calcium fluosilicate (CaSiF₆) (space group R3̄, No. 148) by PBEsol ΔSCF, scaled to measurement → predicted lowest Ce³⁺ 4f → 5d excitation energy 4.64 eV
Ba₂LuSi₂O₆F₃ (space group P4/mmm, No. 123) by r²SCAN+U ΔSCF, scaled to measurement → predicted lowest Ce³⁺ 4f → 5d excitation energy 3.39 eV
CaZn(CO₃)₂ (space group P4̄2₁m, No. 113) by PBEsol ΔSCF, scaled to measurement → predicted lowest Ce³⁺ 4f → 5d excitation energy 3.25 eV
Ca₃PI₃ (space group I4₁32, No. 214) by r²SCAN+U ΔSCF, scaled to measurement → predicted lowest Ce³⁺ 4f → 5d excitation energy 2.58 eV
yttrium oxide fluoride (YOF) (space group P2₁/c, No. 14) by r²SCAN+U ΔSCF, scaled to measurement → predicted lowest Ce³⁺ 4f → 5d excitation energy 3.53 eV
BaSi2O5 (space group Pnma) by r²SCAN+U ΔSCF, scaled to measurement → predicted lowest Ce³⁺ 4f → 5d excitation energy 4.12 eV
KLuO₂ (space group R3̄m, No. 166) by r²SCAN+U ΔSCF, scaled to measurement → predicted lowest Ce³⁺ 4f → 5d excitation energy 2.26 eV